DFT results

Formula, Symmetry, experiment, Theory, Remark, Result
NaPbF3, R3c, -, r²SCAN+rVV10, -, density 6.24 g/cm³; energy above competing phases 30 meV/atom; cohesive energy 4.10 eV/atom
ZrTiO4, Pmn21, "ZrTiO4 (alloy, Pbcn): formation enthalpy -2024 kJ/mol (298.15 K, oxide-melt solution calorimetry)", DFT-PBE, doubtful: it includes the strain energy of another functional's geometry, formation energy -3.13 eV/atom
Au3IrI6, R-3, -, r²SCAN+rVV10, -, density 8.11 g/cm³; energy above competing phases 29 meV/atom; cohesive energy 2.85 eV/atom
Mg9Se8I2, P-4m2, -, DFT-r2SCAN, -, electronic permittivity 4.06
Zr3CN2, P-3m1, -, r²SCAN+D3(BJ), -, volume 12.3 Å³/atom
Ta3Au, Fm-3m, Ta3Au (Pm-3n): volume 17.78 Å³/atom (diffraction), PET-OMAD-S (machine-learned potential), -, volume 17.3 Å³/atom
CsRb3Br2I2, I4mm, -, revPBE, -, hole mass (harmonic mean over directions) 1.447 m_e; energy of mixing from Cs2BrI and Rb2BrI in the P4/mmm structure 3.518 meV/atom
SbSI, C2/m, -, r²SCAN+rVV10, -, net magnetic moment 0.00 μB/atom
Pb2SSe, P3m1, -, PBEsol+SOC, -, hole mass (harmonic mean over directions) 0.275 m_e
Sc2O3, R-3c, "Sc2O3 (cubic, Ia-3): band gap 6.0 eV", r²SCAN+D4, -, theoretical least direct gap 4.88 eV
NiF3, Imma, -, r²SCAN+U, -, density 3.20 g/cm³; energy above competing phases 37 meV/atom; states at Fermi level 0.11 per eV per atom
ZnC2PH6Cl, P21/c, -, DFT-HSE06, -, theoretical band gap 4.30 eV